- B$_4$P$_4$N$_4$Se$_3$ (space group Cm): r2SCAN V/N 22.1 A^3/atom
- Cs$_3$VTe$_4$ (space group I$\bar{4}$3m): r2SCAN V/N 47.9 A^3/atom
- ordered Mg$_{0.5}$Hg$_{0.5}$S (space group P$\bar{4}$m2), -2% uniaxial strain parallel to [001]: PBEsol V/N 23.8 A^3/atom
- VCl$_3$ (space group R$\bar{3}$): r²SCAN+rVV10 V/N 23.0 A^3/atom [experiment: volume 22.62 Å³/atom (diffraction)]
- antifluorite K$_2$Te: PBEsol+D3(BJ) V/N 41.1 A^3/atom [experiment: volume 45.15 Å³/atom (diffraction)]
- NiRu (space group P4/mmm): PBEsol V/N 11.9 A^3/atom
- SiTiN$_2$ (space group R$\bar{3}$m): r2SCAN V/N 8.6 A^3/atom
- cubic Laves phase YPt$_2$: LDA V/N 17.8 A^3/atom [experiment: volume 18.12 Å³/atom (diffraction)]
- PtGa$_4$ (space group P4/mmm): r2SCAN V/N 19.0 A^3/atom
- pyrite-type PdSb$_2$: PET-OMAD-S (machine-learned potential) V/N 22.5 A^3/atom [experiment: volume 22.45 Å³/atom (diffraction)]
- SrCaBe4Si4 (space group P4/mmm): r2SCAN V/N 15.7 A^3/atom
- Li$_3$Cr$_2$O$_5$ (space group P$\bar{1}$): r²SCAN+U V/N 8.4 A^3/atom